{"formula": "Al1 Cl7 S1", "sg": "Pc", "xc": "hybrid DFT (HSE06)", "computed band gap Eg [eV]": 4.07}
{"formula": "Cd3 Sn1 Te4", "sg": "R-3m", "case": "cell parameters taken from Pb3SnTe4", "xc": "DFT (LDA)", "computed band gap Eg [eV]": 0.00}
{"formula": "B2 Co2 La1", "sg": "I4/mmm", "xc": "DFT (r2SCAN)", "computed band gap Eg [eV]": 0.00, "observed": "band gap = 0 eV (metallic, no gap)"}
{"formula": "Cd1 Cl6 In1 Y1", "sg": "P-31c", "xc": "hybrid DFT (HSE06)", "computed band gap Eg [eV]": 3.77}
{"formula": "In1 La1 Mg1 Sc1", "sg": "Imm2", "xc": "DFT (r2SCAN)", "computed band gap Eg [eV]": 0.00}
{"formula": "F6 Os1 Yb1", "sg": "Fm-3m", "xc": "hybrid DFT (HSE06)", "computed band gap Eg [eV]": 0.89}
{"formula": "BaIn2Si3O10", "sg": "P21/m", "xc": "hybrid DFT (HSE06)", "computed band gap Eg [eV]": 4.91}
{"formula": "B1 Cr8", "sg": "I4/mmm", "xc": "DFT (r2SCAN)", "computed band gap Eg [eV]": 0.00}
{"formula": "Al1 In3 N6 Sc2", "sg": "P3m1", "xc": "DFT (LDA)", "computed band gap Eg [eV]": 0.86}
{"formula": "Pd9CuIn2", "sg": "P4/mmm", "xc": "DFT (r2SCAN)", "computed band gap Eg [eV]": 0.00}
{"formula": "Hf2 Pd1 Pt1 Sn2", "sg": "Pm", "xc": "DFT (r2SCAN)", "computed band gap Eg [eV]": 0.65}
{"formula": "Ba1 Fe1 La1 O6 Sn1", "sg": "Pc", "case": "cell parameters taken from SrLaFeSnO6", "xc": "CAM-B3LYP", "computed band gap Eg [eV]": 6.27}
{"formula": "Cs1 I4 Rb3", "sg": "Pm-3m", "xc": "hybrid DFT (HSE06)", "computed band gap Eg [eV]": 4.86}
{"formula": "Cd1 S1 Te3 Zn3", "sg": "R3m", "xc": "PBE0", "computed band gap Eg [eV]": 2.33}
{"formula": "Cl6 Pd1 Sr1", "sg": "R-3m", "xc": "SOGGA11-X", "computed band gap Eg [eV]": 3.81}
{"formula": "Ca1 Ni1 O3", "sg": "I4/mcm", "case": "(100) slab, 10.1 Å slab", "xc": "hybrid DFT (HSE06)", "computed band gap Eg [eV]": 0.00}
{"formula": "SrZrAs2O8", "sg": "C2/m", "xc": "revPBE0", "computed band gap Eg [eV]": 6.23}
{"formula": "Ga1 In1 La2", "sg": "P4/mmm", "xc": "DFT (LDA)", "computed band gap Eg [eV]": 0.00}
{"formula": "Ag2 Cd2 La1 P4 Sc1", "sg": "P3m1", "case": "2/2 superlattice", "xc": "DFT (PBEsol)", "computed band gap Eg [eV]": 0.40}
{"formula": "HgCd(CO3)2", "sg": "C2/c", "xc": "hybrid DFT (HSE06)", "computed band gap Eg [eV]": 3.21}
{"formula": "Np1 Sn3", "sg": "P4/mmm", "case": "biaxially strained by +1% in the (100) plane", "xc": "DFT (PBEsol)", "computed band gap Eg [eV]": 0.00, "observed": "unstrained Np1 Sn3 (phase not stated): band gap = 0 eV (metallic, no gap)"}
{"formula": "Ga1 Mn1 Sn1", "sg": "I4mm", "case": "biaxially strained by +0.5% in the (001) plane", "xc": "hybrid DFT (HSE06)", "computed band gap Eg [eV]": 0.00}
{"formula": "As2 Ba6 P1 S1", "sg": "P21/c", "xc": "r2SCAN+rVV10", "computed band gap Eg [eV]": 0.00}
{"formula": "In2 O7 Si2", "sg": "P21/c", "xc": "LMBJ", "computed band gap Eg [eV]": 5.37}